First-principles data

crystal  space group  theory  result  measured
Mg2Ga5  I4/mmm, No. 139  r2SCAN meta-GGA  a-axis resistivity at 300 K 14 micro-ohm cm; electrical resistivity along the c axis at 300 K 30 micro-ohm cm  -
Er3Cu4Si4  Immm  r2SCAN meta-GGA  a-axis resistivity at 300 K 13 micro-ohm cm; b-axis resistivity at 300 K 22 micro-ohm cm; electrical resistivity along the c axis at 300 K 33 micro-ohm cm  -
Ba3Al2Ge2  Immm  r2SCAN meta-GGA  a-axis resistivity at 300 K 50 micro-ohm cm; b-axis resistivity at 300 K 110 micro-ohm cm; electrical resistivity along the c axis at 300 K 1100 micro-ohm cm  -
Sc3ZnO  Cmcm, No. 63  r2SCAN meta-GGA  a-axis resistivity at 300 K 25 micro-ohm cm; b-axis resistivity at 300 K 250 micro-ohm cm; electrical resistivity along the c axis at 300 K 73 micro-ohm cm  -
La10Sn4O3  I4/mmm, No. 139  r2SCAN meta-GGA  a-axis resistivity at 300 K 64 micro-ohm cm; electrical resistivity along the c axis at 300 K 240 micro-ohm cm  -
LaRh6Ge4  P-6m2, No. 187  r2SCAN meta-GGA  a-axis resistivity at 300 K 31 micro-ohm cm; electrical resistivity along the c axis at 300 K 23 micro-ohm cm  -
Ir2ZnAl  P4/mmm, No. 123  r2SCAN meta-GGA  a-axis resistivity at 300 K 2.7 micro-ohm cm; electrical resistivity along the c axis at 300 K 3.2 micro-ohm cm  -
Pr2MoC2  P42/mnm  r2SCAN meta-GGA  a-axis resistivity at 300 K 84 micro-ohm cm; electrical resistivity along the c axis at 300 K 350 micro-ohm cm  -
YCu4Al  Cmmm, No. 65  r2SCAN meta-GGA  a-axis resistivity at 300 K 14 micro-ohm cm; b-axis resistivity at 300 K 9.7 micro-ohm cm; electrical resistivity along the c axis at 300 K 9.4 micro-ohm cm  -
LaCoPO  P4/nmm  GGA-PBEsol  a-axis resistivity at 300 K 19 micro-ohm cm; electrical resistivity along the c axis at 300 K 1300 micro-ohm cm  resistivity = 250 μΩ cm (polycrystal, 60% dense, 300 K, four-probe)